DFT results

Ti2Ni2In in #127; vdW-DF-cx (remark: doubtful: it includes the strain energy of another functional's geometry); formation enthalpy -0.43 eV/atom
ZrNi2Si2 in #139, under 10 GPa; r²SCAN; min. optical phonon freq. at Γ (imag. as negative) 188.7 cm^-1
Tl3Fe2Cl9 in #164; HSE; calculated minimum direct energy gap 2.81 eV; calculated electronic band gap E_g with SOC included 2.72 eV
ZrNbGeC in #164; r²SCAN; R(450 nm) 51 %; R(550 nm) 50 %; R(633 nm) 49 %; R(650 nm) 48 %
Ti6PdAu in Pm-3; GGA-PBEsol; bulk modulus 152 GPa
Al3BN4 in #215; r²SCAN+D4; min. optical phonon freq. at Γ (imag. as negative) 352.1 cm^-1; average electronic part of the relative permittivity 4.478; n_avg (long-wavelength limit, mean over directions) 2.116; Δn (n_e − n_o) 0.000
W2Co3Al in #65; r²SCAN (remark: doubtful: a missing or small moment may come from starting with too little spin, or none); min. optical phonon freq. at Γ (imag. as negative) 65.34 cm^-1
wurtzite magnesium telluride; r²SCAN; atomic volume 33.7 Å3/atom; vs measured: volume 33.00 Å³/atom (diffraction)
Co0.71B0.09P0.2 glass; r²SCAN (remark: a learned potential made the glass); density 7.823 g/cm3; average CN 11.46; average bond distance 2.422 Å; per-atom formation energy -0.135 eV/atom
skippenite (Bi2TeSe2), Sn at the Bi position (Sn_Bi), at the chemical potential limit most favorable to the defect; r²SCAN+rVV10 with HSE06 band edges (remark: further charges may be stable); formation energy at the VBM for charge state 0 0.34 eV; formation energy at the VBM for charge state -1 0.82 eV
Li2AcPd3 in #191; r²SCAN; net magnetization 0.00 Bohr magnetons per atom
RbTl2U3S8 in #160; r²SCAN+rVV10; J_s 0.13 T; spin polarization at the Fermi level 100 %